Calculated properties

ScTi2InN [P4/mmm] by DFT (r2SCAN) => net magnetic moment μ 0.00 Bohr magnetons per atom
Lu2Mn3NiSi4 [C222] by DFT (LDA) => net magnetic moment μ 0.38 Bohr magnetons per atom
(110)-oriented MnCu2Ga surface [Fm-3m], thickness t = 4.1 Å by hybrid DFT (HSE06) => net magnetic moment μ 1.15 Bohr magnetons per atom
MnTiVSe4 [Cm], spins up-down-up-down by hybrid DFT (HSE06) => net magnetic moment μ 0.00 Bohr magnetons per atom
Na2YbWO4(PO4) [Ibca] by DFT (r2SCAN) => net magnetic moment μ 0.08 Bohr magnetons per atom
La8Ge5Bi [I-4] by DFT (r2SCAN) => net magnetic moment μ 0.00 Bohr magnetons per atom
ReNb2S2Se4 [P3m1] by r2SCAN+rVV10 => net magnetic moment μ 0.11 Bohr magnetons per atom
NiPd14Te [Amm2] by DFT (r2SCAN) => net magnetic moment μ 0.24 Bohr magnetons per atom
Mo3Mn3B4 [Amm2] by DFT (r2SCAN) => net magnetic moment μ 0.00 Bohr magnetons per atom
VNiPd14 [P4/mmm] by DFT (r2SCAN) => net magnetic moment μ 0.12 Bohr magnetons per atom
Al2B [P21/c] by DFT (r2SCAN) => net magnetic moment μ 0.00 Bohr magnetons per atom
EuPtTiTe5 [P-1] by DFT (r2SCAN) (remark: the magnetic order is undecided) => net magnetic moment μ 0.88 Bohr magnetons per atom
Ca2MoO4 [Pbca] by r2SCAN+U => net magnetic moment μ 0.00 Bohr magnetons per atom
Y2AlO4 [I4/mmm] by DFT (r2SCAN) => net magnetic moment μ 0.00 Bohr magnetons per atom
Cu3Ga2P4 [P3m1] by r2SCAN+rVV10 => net magnetic moment μ 0.00 Bohr magnetons per atom
Fe4PtPdNi2 [Cmmm], pressure: 10 GPa by PBEsol+SOC => net magnetic moment μ 1.57 Bohr magnetons per atom
RuCo2Ni2 [R-3m], (0001) plane strained biaxially by -0.8% by SCAN+rVV10 => net magnetic moment μ 1.00 Bohr magnetons per atom
Fr2Pt3O8 [C2/m] by DFT (r2SCAN) => net magnetic moment μ 0.00 Bohr magnetons per atom
MnFeCo2Ge2 [Pmc21], (1+1) SL by v2-sregTM => net magnetic moment μ 1.14 Bohr magnetons per atom
Co2FeAl [Fm-3m] by DFT (PBEsol) => net magnetic moment μ 1.24 Bohr magnetons per atom; vs observed: saturation moment per atom = 1.175 μB (polycrystal, 10 K, M-H loop)
SnGe3Te4 [R3m] by r2SCAN+rVV10 => net magnetic moment μ 0.00 Bohr magnetons per atom
CaMg14FeSi8O32 [P-1] by r2SCAN+U (remark: the magnetic order is undecided) => net magnetic moment μ 0.07 Bohr magnetons per atom
Y2ThO4ClF [P-3m1] by r2SCAN+rVV10 => net magnetic moment μ 0.00 Bohr magnetons per atom
NiMn3O8 [R-3m] by r2SCAN+U+rVV10 => net magnetic moment μ 0.75 Bohr magnetons per atom
Mg5Al6O14 [Pmma] by DFT (PBEsol) => net magnetic moment μ 0.00 Bohr magnetons per atom
Co7Sn [Fm-3m] by TM => net magnetic moment μ 1.32 Bohr magnetons per atom
β-NaFeO2 by RPBE (remark: in its own antiferromagnetic order) => net magnetic moment μ 0.00 Bohr magnetons per atom; vs observed: NaFeO2 (R-3m): saturation moment per atom = 1.25 μB (in a saturating field, pulsed-field magnetization to 25 T)
VNi9Ga2 [P4/mmm] by DFT (r2SCAN) => net magnetic moment μ 0.07 Bohr magnetons per atom
BaLaNd3Au4 [Pmmn] by DFT (r2SCAN) (remark: 4f moments left out) => net magnetic moment μ 0.00 Bohr magnetons per atom
TiFePb2O6 [Fm-3m] by HSEsol => net magnetic moment μ 0.20 Bohr magnetons per atom
Ti2PtAl3 [P63/mmc], (0001) plane strained biaxially by +3% by DFT (PBEsol) (remark: doubtful) => net magnetic moment μ 0.20 Bohr magnetons per atom
Fe5SiAs [P4/mmm], (001) plane strained biaxially by -1% by DFT (LDA) => net magnetic moment μ 1.17 Bohr magnetons per atom